Simulation summary

Q: What does r2SCAN+rVV10 give for AsCu$_{3}$P in No. 164?
A: The cell volume per atom is 15.1 A^3/atom.

Q: What does HSE06 give for Ag$_{2}$MgO$_{4}$ in No. 88?
A: The optical permittivity ε$_{opt}$ is 7.51, the real part of the refractive index is 2.74, the double refraction is 0.531, the below-bandgap Fresnel reflectance is 0.216 and the α$_{el}$ is 13.0 Å³ per formula unit.

Task: estimate the r2SCAN + SOC result for hole transport in B$_{2}$BaS$_{4}$ in No. 9.
Answer: Seebeck coefficient at room temperature and a carrier concentration of 1e+18 cm⁻³ 704 μV K⁻¹, Seebeck coefficient at room temperature and a carrier concentration of 1e+19 cm⁻³ 506 μV K⁻¹, Seebeck coefficient at room temperature and a carrier concentration of 1e+20 cm⁻³ 312 μV K⁻¹ and Seebeck coefficient at room temperature and a carrier concentration of 1e+21 cm⁻³ 137 μV K⁻¹

Q: What does HSE06 give for interstitial O next to interstitial O in 4H-SiC in P63mc (remark: O_i–O_i(+2) can rearrange into a lower defect)?
A: The μ$_{spin}$(q = +2) is 0 μB.

Task: estimate the PBEsol result for InNiSn in No. 139.
Answer: ΔE$_{f}$ -0.15 eV atom⁻¹

Task: estimate the r2SCAN result for ordered ScGa$_{0.5}$Al$_{0.5}$ in No. 123.
Answer: mean imaginary dielectric constant ε₂ due to interband transitions at wavelengths of 800 to 2500 nm 24

Q: What does r2SCAN give for AlBa$_{2}$O$_{5}$Y in No. 14 (for T = 600 K)?
A: The lattice thermal conductivity κ$_{L}$ of an individual 100 nm crystallite along the a axis is 1.1 W/m-K, the single-grain lattice thermal conductivity κ$_{l}$ (b axis, 100 nm grain) is 1.3 W/m-K and the lattice thermal conductivity along the c axis within a single 100 nm grain is 1.0 W/m-K.

Q: What does N12 give for ordered Zr$_{0.5}$Ti$_{0.5}$SnSe in No. 99 (at a pressure of 3 GPa)?
A: The N(E) within ~0.2 eV of E$_{F}$ is 0.415 states/eV per atom.

Task: estimate the r2SCAN+rVV10 result for C17H18N2O in P21.
Answer: principal EFG component V$_{zz}$ at the O site -14.9 ×10²¹ V/m², oxygen electric field gradient (EFG) asymmetry parameter 0.25, O NQCC (absolute value) 9.22 MHz and highest O NQR frequency 2.73 MHz

Q: What does r2SCAN give for Ir$_{2}$ScY$_{2}$ in No. 127?
A: The real part of the relative permittivity at 633 nm is 0.14 and the imaginary part of the relative permittivity at 633 nm is 22.

Task: estimate the r2SCAN+rVV10 result for Sn2GeSe3 in Immm.
Answer: modulus of rigidity 34.8 GPa, tensile modulus 87.0 GPa, Poisson's ratio (μ) 0.25, mass density 6.02 g/cm³, bulk modulus 58.2 GPa and universal anisotropy factor A$_{U}$ 2.3

Q: What does r2SCAN+U+rVV10 give for Cl$_{8}$Fe$_{2}$KPb in No. 1?
A: The convex hull distance ΔE$_{hull}$ is 69 meV per atom, the mass density is 3.19 g/cm³ and the energy of formation including the spin-orbit interaction is -1.302 eV atom⁻¹.

Task: estimate the PBEsol result for n = 3 Ruddlesden–Popper O$_{10}$Sr$_{4}$Ti$_{3}$ ((110) biaxial strain, ε = -1.6%).
Answer: wavenumber of the lowest-lying optical phonon at the Brillouin zone centre (negative if imaginary) 37.79 1/cm, one-third of the trace of the high-frequency dielectric tensor 5.653 and direction-averaged n(0) 2.378
In experiments on unstrained O10Sr4Ti3 (I4/mmm), the electronic permittivity is 4.7 (powder, infrared reflectivity fit).

Q: What does r2SCAN+rVV10 give for AuCsCu$_{2}$S$_{2}$ in No. 12?
A: The convex hull distance ΔE$_{hull}$ is 29 meV per atom, the energy of cohesion is 3.74 eV atom⁻¹, the mass density is 5.41 g/cm³ and the energy of formation including the spin-orbit interaction is -0.572 eV atom⁻¹.

Q: What does r2SCAN give for barium hydride in No. 62?
A: The 1D u$_{rms}$(Ba) at 298 K is 0.108 Å and the 1D u$_{rms}$(H) at 298 K is 0.183 Å.

Task: estimate the r2SCAN result for ThB4 in P4/mbm.
Answer: cell volume per atom 10.9 A^3/atom
Experiment gives it a volume of 10.83 Å³/atom (diffraction).

Q: What does derived from AMSET without the carriers' screening of phonons (r2SCAN's bands fitted to HSE06's, with spin-orbit coupling), and from the phonons' Boltzmann equation (r2SCAN) give for cubic hafnium(IV) nitride?
A: The n-type zT_max at 600 K with κ$_{lat}$ extrapolated from 300 K is 0.125.

Q: What does HSE06 + SOC give for hole transport in ordered Ga$_{0.25}$Al$_{0.75}$N in No. 215?
A: The maximum power factor divided by relaxation time at room temperature is 43 ×10¹⁰ W/(m K² s), the maximum power factor divided by relaxation time at 600 K is 93 ×10¹⁰ W/(m K² s) and the maximum power factor divided by relaxation time at 900 K is 130 ×10¹⁰ W/(m K² s).

Task: estimate the r2SCAN result for Sc2RhPtIn4 in Amm2.
Answer: principal EFG component V$_{zz}$ at the Rh site -1.84 ×10²¹ V/m² and rhodium electric field gradient (EFG) asymmetry parameter 0.47

Task: estimate the r2SCAN+U result for MoO$_{6}$Sc$_{3}$ in No. 148.
Answer: convex hull distance ΔE$_{hull}$ 18 meV per atom and mass density 4.50 g/cm³

Q: What does r2SCAN + SOC give for ordered Cd$_{0.75}$Zn$_{0.25}$Te in No. 121?
A: The S$_{undoped}$(600 K) with DOS scattering is -896 μV K⁻¹ and the S$_{undoped}$(900 K) with DOS scattering is -596 μV K⁻¹.

Q: What does r2SCAN+DMFT at 600 K with a fixed double counting, paramagnetic give for AlC$_{5}$Mn$_{2}$Ti$_{4}$ in No. 194 (double counting: fixed, bands: r2scan, kelvin: 600)?
A: The band gap of the paramagnetic state from DMFT is 0.0 eV and the largest instantaneous local magnetic moment along one axis from DMFT is 2.22 μB.

Q: What does r2SCAN+rVV10 with HSE06 band edges give for orthorhombic Ag$_{2}$SeO$_{4}$ (001) covered by rhombohedral Ba$_{3}$As$_{2}$O$_{8}$ (0001)?
A: The ΔE$_{v}$ (film relative to the substrate) is -0.74 eV and the ΔE$_{c}$ (film relative to the substrate) is 3.49 eV.

Task: estimate the a photodiode's simulation (drift-diffusion, with HSE06's gap and carriers and r2SCAN's spectrum) result for In$_{7}$Sb$_{3}$Te$_{6}$ in No. 5 (wavelength: 850, thickness: 800, diameter: 10, bias: 2.8, gap: HSE06, bands: hse06).
Answer: QE at 850 nm 94 % and saturation photocurrent density 20538.7 A/cm²

Q: What does r2SCAN+rVV10 give for Sb$_{2}$SnTe$_{4}$ in No. 166?
A: The wavenumber of the lowest-lying optical phonon at the Brillouin zone centre (negative if imaginary) is 33.73 1/cm.

Q: What does r2SCAN give for AgSiZr in No. 187?
A: The average atomic basin volume of zirconium from Bader analysis is 14.8 Å^3, the average atomic basin volume of silver from Bader analysis is 19.2 Å^3 and the average atomic basin volume of silicon from Bader analysis is 18.5 Å^3.

Q: What does r2SCAN give for AuMgTiZn in No. 216 (at the lattice parameters of MgZrAuZn)?
A: The wavenumber of the lowest-lying optical phonon at the Brillouin zone centre (negative if imaginary) is 75.67 1/cm.

Task: estimate the r2SCAN result for CrO$_{6}$PbPu in No. 163.
Answer: local magnetic moment on Cr 2.15 μB, local magnetic moment on Pu 1.68 μB and local magnetic moment on O -0.10 μB

Q: What does r2SCAN give for Sr2Ir3ZnSb4 in P-4m2?
A: The mass density is 9.55 g/cm³.

Q: What does r2SCAN give for Hf2Ni3Ga5 in Cmc21?
A: The bulk resistivity times mean free path along the axis where the product is largest is 70.1 ×10⁻¹⁶ Ω m².

Q: What does r2SCAN+rVV10 give for Br$_{6}$CsSbTl$_{2}$ in No. 146?
A: The convex hull distance ΔE$_{hull}$ is 87 meV per atom, the energy of cohesion is 2.74 eV atom⁻¹, the mass density is 4.76 g/cm³ and the energy of formation including the spin-orbit interaction is -0.979 eV atom⁻¹.

Task: estimate the optPBE-vdW result for the (10-10) surface of Sr6PtBi2 in P-62m (15.2 Å film) (remark: doubtful: it includes the strain energy of another functional's geometry).
Answer: surface energy per unit area 0.48 J/m^2